## Ni$_{11}$Fe$_{4}$S$_{16}$ (P-3m1), double counting: fixed, kelvin: 600
PBEsol+DMFT at 600 K with a fixed double counting, paramagnetic results
gap in the paramagnetic DMFT spectral function: 0.0 eV
largest long-lived local moment along one axis in paramagnetic DMFT: 2.8 μ_B
largest unscreened (instantaneous) local moment along one axis within DMFT: 3.00 μ_B

## hexagonal rubidium nickel fluoride (P6$_{3}$/mmc)
r²SCAN+U results
volume: 14.1 Å³ per atom
measured: volume = 14.09 Å³/atom (diffraction)

## CsSbTe2 (R3m)
r²SCAN+rVV10 results
volume: 38.9 Å³ per atom

## YbPSO$_{7}$ (P1)
r2SCAN meta-GGA results
computed bandgap energy: 0.84 eV

## NpP (Fm-3m)
r²SCAN+rVV10 results
ρ$_{calc}$: 9.47 g/cm³
energy relative to competing phases: -352 meV atom⁻¹
cohesion energy: 5.65 eV per atom
density of states at the Fermi level: 0.38 per eV per atom

## cubic aluminum arsenide
HSE06@PBE results
computed minimum vertical band gap: 2.938 eV
measured: smallest direct gap = 3.13 eV (Gamma-Gamma)

## Ti$_{8}$Nb$_{2}$Al$_{2}$Sn$_{3}$ (P-6m2)
r2SCAN meta-GGA results
remark: the magnetic order is undecided
net spin moment: 0.03 μ_B/atom

## NaRaF$_{3}$ (P4/mbm)
r²SCAN+rVV10 results
remark: without LO-TO splitting
highest Γ-point phonon frequency: 414 1/cm

## KAg$_{3}$Mn(CN)$_{6}$ (P312)
r2SCAN meta-GGA results
current spin polarization P (maximized over direction): 0.0 %
max. AM spin splitting: 0.00 eV
average altermagnetic spin splitting: 0.000 eV

## Bi$_{2}$Sb$_{2}$Se$_{3}$ (R-3m), temperature: 300
a constant relaxation time in r²SCAN with spin-orbit coupling results
S (undoped, T = 300 K): -15 uV/K

## Ca$_{4}$SO$_{3}$ (Pm-3m)
revPBE+D3(BJ) results
bulk modulus B$_{0}$: 87 GPa

## ZrTi$_{2}$HfN$_{4}$ (P4mm)
MACE-MPA-0 (machine-learned potential) results
elastic stiffness coefficient c$_{44}$: 105.3 GPa
Poisson's ratio from the Hill-averaged bulk and shear moduli: 0.284
speed of sound (longitudinal, polycrystalline): 7.377 km s⁻¹
aggregate shear-wave velocity V$_{S}$: 4.054 km s⁻¹
elastic Debye temperature θ$_{D}$: 606.2 K

## manganese silicon telluride (P-31c)
r2SCAN meta-GGA results
formation energy: -0.36 eV per atom

## lithium hexafluorostannate (P-31m)
r2SCAN meta-GGA results
static dielectric constant ε$_{0}$: 6.6

## OsBe$_{3}$B (Cm)
DFT (PBE) results
net spin moment: 0.00 μ_B/atom

## YPd3H (P63/mmc)
r²SCAN, harmonic results
lowest zone-centre optical mode frequency calculated with r2SCAN (negative if imaginary): 93 1/cm
highest Γ-point phonon frequency without LO-TO splitting (r2SCAN): 1131 1/cm
DFT (r2SCAN) frequency of the lowest-lying period-doubling lattice mode (imaginary taken as negative): 57 1/cm
phonon ω$_{min}$ (r2SCAN, negative if imaginary, else 0): 0 1/cm
maximum phonon frequency (r2SCAN): 1149 1/cm
mean vibrational frequency from the r²SCAN functional: 302 1/cm

## CuAu-ordered InGaP2 (P-4m2)
mBJ results
m$_{h}$* (harmonic average over directions): 0.276 m₀

## PbYMn$_{2}$O$_{6}$ (Pmc2$_{1}$)
r2SCAN meta-GGA results
ρ$_{calc}$: 7.40 g/cm³
energy relative to competing phases: 72 meV atom⁻¹
cohesion energy: 5.41 eV per atom
density of states at the Fermi level: 0.15 per eV per atom

## Ti$_{6}$Ga$_{2}$C$_{5}$ (P-3m1)
r2SCAN meta-GGA results
net spin moment: 0.00 μ_B/atom

## NbRuN (P4/nmm)
vdW-DF results
DOS within ~0.2 eV of E$_{F}$: 0.693 states/eV per atom

## AlB$_{2}$N$_{2}$P (P3m1)
LAK results
remark: doubtful
m$_{h}$* (harmonic average over directions): 0.368 m₀

## PbZnS$_{2}$ (P-4m2)
SCAN results
average electron effective mass: 0.36 m₀

## RuPo$_{2}$ (P2$_{1}$/m)
r²SCAN+rVV10 results
net spin moment: 0.00 μ_B/atom

## Co$_{2}$SeS$_{3}$ (Pm), double counting: fixed, kelvin: 600
PBEsol+DMFT at 600 K with a fixed double counting results
magnetic-ion contribution to the states at the poorer edge of the DMFT gap (0 if there is no gap or a wide band sets it): 0.0 %

## Na$_{2}$MoO$_{3}$(SeO$_{3}$) (P6$_{3}$)
r²SCAN+U results
volume: 14.8 Å³ per atom
measured: Na2MoO3(SeO3) (P213): volume = 14.69 Å³/atom (diffraction)

## SnWO4 (P213)
the Bethe-Salpeter equation (on r²SCAN's bands) results
lowest singlet exciton binding energy from the Bethe–Salpeter equation: 0.809 eV
energy of the first bright exciton relative to the lowest singlet exciton: 0.000 meV
splitting between the lowest singlet and the first non-dark singlet: 0.000 meV
total oscillator strength of the lowest bright exciton: 1.11 per nm³
polarization-maximized oscillator strength of the lowest bright excitonic transition: 1.1 per nm³
exciton singlet–triplet splitting: 226.9 meV

## V$_{2}$Cr$_{2}$AlC$_{3}$ MAX phase
r2SCAN meta-GGA results
maximum local magnetic moment: 1.46 μ_B
magnetization: 0.00 T
magnitude of the spin polarisation P at the Fermi energy: 0.0 %
energy advantage of parallel spin alignment over the best alternative arrangement: -24 meV per magnetic atom

## PtSe2, sheet, -0.75% biaxial strain in its plane
DFT (PBEsol) results
ionisation energy: 5.66 eV

## tetragonal palladium monoxide, at 5 GPa
DFT (PBE) results
minimum optical phonon frequency ω$_{min}$ at the Γ point (imaginary modes negative): 151.2 1/cm

## CuAgBr$_{2}$ (P4/mmm)
GFN1-xTB (tight binding) results
remark: doubtful: the cell and its end members may not have kept one structure
ΔE$_{mix}$ vs. Fm-3m AgBr and Fm-3m CuBr: 43.54 meV atom⁻¹

## V$_{2}$Si$_{2}$O$_{9}$ (Cm), neutral v$_\text{O}$ center, O-rich
r2SCAN meta-GGA results
E$_{f}$: 2.24 eV

## Na2ZnTiSe4 (I-42m), element: Na
a learned potential, harmonic, on a structure that the potential relaxed and DFT didn't results
minimum optical mode frequency at Γ from a machine-learning force field (MLFF, imaginary modes negative): 74 1/cm
ML-potential frequency of the top Gamma-point phonon excluding the LO shift: 319 1/cm
lowest phonon frequency at cell-doubling wavevectors from a machine-learning potential (negative if imaginary): 37 1/cm
MLIP minimum phonon frequency ω$_{min}$ (negative if imaginary, otherwise 0): 0 1/cm
phonon ω$_{max}$ (MLIP): 366 1/cm
average phonon frequency from a machine-learning interatomic potential: 143 1/cm